Simulation summary

Formula	Symmetry	Case	Theory	Formation energy [eV per atom]	measured
CaMn₄Zn₄Ge₄	Imm2, #44	-	r2SCAN	-0.1	-
CaMnFe2O6	Amm2	-	r2SCAN+U	-2.1	-
ZnAl₈As₉	P3m1, #156	-	r2SCAN	-0.5	-
TlGaO₂	I4̄2d, #122	-	r2SCAN	-1.5	-
AgBiS2	R-3m	-	r2SCAN+D4	-0.3	AgBiS2 (phase not stated): formation enthalpy -118.6 kJ/mol (298 K, EMF)
RuRh	P-3m1	-	PBEsol	0.0	-
Mn₃Ge₂As	Cmcm, #63	-	r2SCAN	-0.2	-
rhombohedral sodium azide	-	R3̄m before relaxation	WC	-0.1	formation enthalpy 21.71 kJ/mol (298 K)
hafnium diselenide (HfSe₂)	P3̄m1, #164	-	HSE06+D3	-1.5	-
Cs₂Te₂O₅	Amm2, #38	-	r2SCAN	-1.4	-
Cs₂InBi	R3, #146	-	r2SCAN	-0.5	-
HfZr₂MoAl₃	P6̄m2, #187	-	r2SCAN	-0.3	-
tin telluride (SnTe)	R3m, #160	-	r2SCAN+rVV10	-0.3	SnTe (Fm-3m): formation enthalpy -60.7 kJ/mol (298 K)
TaIr5BeP	P4/mmm	-	r2SCAN	-0.6	-
sodium magnesium hydride (NaMgH₃)	Pm3̄m, #221	-	r2SCAN	-0.3	NaMgH3 (Pnma): formation enthalpy -145 kJ/mol (from hydrogen's equilibrium pressures)
CsLiS	P2₁3, #198	-	r2SCANh	-1.4	-